In experiments on unstrained SZn (β, zincblende, F-43m), the band gap is 3.84 eV. We ran HSE06 hybrid DFT on zincblende SZn (F-43m) ((001)-plane biaxial strain: -1.5%) and found that its theoretical energy gap is 3.51 eV.

We ran HSE06 hybrid DFT on YPaO4 (yttrium protactinium oxide) (P4/mmm) and found that its theoretical energy gap is 4.08 eV.

When MgCdSe2 (magnesium cadmium selenide) (R-3m) (at the lattice parameters of MgZnSe2) is calculated with PBE0@PBE, the theoretical energy gap is 2.19 eV.

In the lab, SrGa2S4 (orthorhombic layered, Fddd) shows a band gap of 3.93 eV (powder, UV-vis-NIR diffuse reflectance). We ran HSE06 hybrid DFT on SrGa2S4 (strontium gallium sulfide) (I-4) and found that its theoretical energy gap is 4.02 eV.

In the lab, unstrained W (Im-3m) shows a band gap of 0 eV (a metal, no gap). We ran DFT (PBE) on W (Im-3m) ((111)-plane biaxial strain: -1%) and found that its theoretical energy gap is 0.00 eV.

When CsCaSbSe4 (P21) is calculated with r²SCAN+rVV10, the theoretical energy gap is 1.69 eV.

We ran r²SCAN+rVV10 on Hg(IO3)2 (P-3) and found that its theoretical energy gap is 2.54 eV.

We ran HSE06@PBE on KLaO2 (potassium lanthanum oxide) (R-3m) and found that its theoretical energy gap is 5.38 eV.

We ran r²SCAN+rVV10 on Li2V5F12 (R-3) and found that its theoretical energy gap is 2.29 eV.

When SeO2 (Pbcm) is calculated with r²SCAN+rVV10, the theoretical energy gap is 3.51 eV.

In experiments on AgI (phase not stated), the band gap is 2.8 eV (direct). When AgI (silver iodide) (P3m1) is calculated with HSE06 hybrid DFT, the theoretical energy gap is 2.22 eV.

We ran r²SCAN+rVV10 on NaFeS2 (sodium iron sulfide) (R-3m) and found that its theoretical energy gap is 0.55 eV.

In the lab, BN (P-6m2) shows an optical gap of 6.04 eV (deep-UV cryogenic micro-photoluminescence of the exciton). We ran HSE06+D3 on BN (P-6m2) and found that its theoretical energy gap is 5.70 eV.

In the lab, Pt (Fm-3m) shows a band gap of 0 eV (a metal, no gap). When fcc Pt is calculated with r²SCAN+rVV10, the theoretical energy gap is 0.00 eV.

When Li7PbBi intermetallic (P3m1) (spin-unpolarized) is calculated with r2SCAN meta-GGA, the theoretical energy gap is 0.00 eV.

When C2N4SrZn (Cmcm) is calculated with HSE06 hybrid DFT, the theoretical energy gap is 4.35 eV.

When Na2Pd intermetallic (I4/mmm) (spin-unpolarized) is calculated with r2SCAN meta-GGA, the theoretical energy gap is 0.00 eV.

We ran HSE06 hybrid DFT on CN4Ti2 (P-3m1) and found that its theoretical energy gap is 1.84 eV.

Measurements on Mg3Sb2 (P-3m1) find a band gap of 0.8 eV. We ran revPBE on trigonal Mg3Sb2 (remark: doubtful: the gap is so narrow that the bands may be crossed or inverted) and found that its theoretical energy gap is 0.08 eV.

We ran HSE06 hybrid DFT on CsCu3S2 (cesium copper sulfide) (P-3m1) and found that its theoretical energy gap is 2.68 eV.

We ran DFT (PBEsol) on BaAgP (I41md) and found that its theoretical energy gap is 0.19 eV.

We ran HSE06 hybrid DFT on RbSiH3 (R3m) and found that its theoretical energy gap is 3.43 eV.

We ran r2SCAN meta-GGA on K2ThO3 (C2/c) and found that its theoretical energy gap is 4.36 eV.

We ran HSE06 hybrid DFT on BaC2CaO6 (R3m) and found that its theoretical energy gap is 5.89 eV.

When KScS2 (potassium scandium sulfide) (R-3m) is calculated with HSE06 hybrid DFT, the theoretical energy gap is 2.78 eV.

As measured, Tl2CdSnSe4 (I-42m) has a band gap of 1.39 eV (optical). We ran HSE06 hybrid DFT on Tl2CdSnSe4 (thallium cadmium tin selenide) (I-42m) and found that its theoretical energy gap is 1.23 eV.

We ran r2SCAN meta-GGA on V7O3 (vanadium oxide) (C2/m) (spin-unpolarized) and found that its theoretical energy gap is 0.00 eV.